r2SCAN0 run on ZnCs₂ClI₃ [Immm, orthorhombic] finished: calculated lowest direct bandgap = 3.916 eV
DFT-r2SCAN run on Li6CuB4O10 [P-1], at 300 K finished: phonon thermal conductivity = 3.8 W/mK, lattice thermal conductivity without isotope scattering = 3.9 W/mK, lattice thermal conductivity κ_L for 100 nm grains = 3.1 W/mK, lattice contribution to the thermal diffusivity = 1.4 mm²/s, heat capacity at constant volume (C_v) = 2.72 MJ/(m³ K), heat-capacity-weighted mean anharmonic linewidth relative to frequency (%) = 3.3
r2SCAN + spin-orbit coupling run on TaScSr₂S₆ [P2₁/c, monoclinic] (remark: The undoped crystal's own electrons and holes change the coefficient by 10 μV/K or more up to 10¹⁸ per cm³ at 900 K, and the second set's often at heavier doping and lower temperature too. Those values hang on the gap, and on giving electrons and holes the same relaxation time. r2SCAN usually makes a gap too narrow. HSE06 gives these bands a gap of 1.62 eV) finished: intrinsic σ/τ along the most conductive axis at 600 K = 0.00011 ×10¹⁸ per Ω m s, intrinsic σ/τ along the most conductive axis at 900 K = 0.010 ×10¹⁸ per Ω m s, undoped conductivity-to-relaxation-time ratio in the second most conductive principal direction at 600 K = 8.3e-05 ×10¹⁸ per Ω m s, undoped conductivity-to-relaxation-time ratio in the second most conductive principal direction at 900 K = 0.0081 ×10¹⁸ per Ω m s, smallest principal value of intrinsic σ/τ at 600 K = 8e-05 ×10¹⁸ per Ω m s, smallest principal value of intrinsic σ/τ at 900 K = 0.0074 ×10¹⁸ per Ω m s
DFT-r2SCAN run on CmVS₃ [Pnma, orthorhombic] finished: c-axis hole effective mass = 1.7 m_0, hole effective mass along the b axis = 1.8 m_0, effective hole mass parallel to a = 4.3 m_0
DFT-PBEsol run on AlCa₂F₈ [C2/m, monoclinic], (100) surface, thickness t = 13.1 Å finished: work function φ = 7.52 eV
r2SCAN+rVV10 run on Pd(100) (Fm-3m) grown on LaSF(001) (P4/nmm) finished: shortest nearest-neighbour distance across the interface = 2.53 angstrom, interface dipole potential = 0.482 eV
r2SCAN+rVV10 run on Cu(001)/La₂SiO₅(100) stack (remark: this method failed a lab check: a work of adhesion's change between two substrates) finished: interface separation energy = 1.13 J m-2, work of adhesion (lesser of the work of separation and twice the metal surface energy) = 1.13 J m-2, equilibrium contact angle = 116 degrees
DFT (LDA) run on MgCu2-type Al₂Gd finished: single-crystal elastic constant C33 = 180 GPa, single-crystal elastic constant C44 = 64.9 GPa, single-crystal elastic constant C66 = 64.9 GPa; vs expt.: C44 64.61 GPa (4 K, measured elastic constants)
DFT-HSE06 run on C₁₄H₁₅NOS [Pc, monoclinic] finished: calculated E_g = 4.49 eV
r2SCAN with HSE06 band edges run on InScS₂ [R-3m, rhombohedral], F dopant on a S site finished: charge-state transition level (+1/0) referenced to the VBM = 0.83 eV, charge-state transition level (+1/0) under the CBM = 0.00 eV
r2SCAN+U run on MgCo2(PO4)2 [P21/c], at 300 K finished: lattice contribution to the thermal conductivity parallel to a = 5.7 W/mK, κ_L along b = 3.5 W/mK, LTC along the c-axis = 5.6 W/mK
DFT-r2SCAN run on Mo₂CaO₄ [Cmcm, orthorhombic], neutral Mo vacancy defect, 42-site supercell, all Δμ = 0 relative to the elemental phases finished: formation energy = -1.16 eV
r2SCAN+rVV10 run on Zr₄Se₂TeS₅ [Cm, monoclinic] finished: bulk modulus K = 32 GPa
DFT-HSE06 run on Si1.889Te1.111N4 [P63/m], random alloy (remark: The cell didn't keep the structure that is given, since its atoms moved up to 1.8 Å from their sites, so its values are those of a distorted form) finished: calculated band gap including spin-orbit coupling = 2.04 eV
HISS run on CoIr [I4₁/amd, tetragonal], (001) surface, thickness t = 5.6 Å finished: magnetic moment = 1.76 μ_B/atom
r2SCAN+U run on Mn6O11F [Amm2] finished: second-order elastic constant C44 = 36.9 GPa, second-order elastic constant C55 = 114 GPa, second-order elastic constant C66 = 135 GPa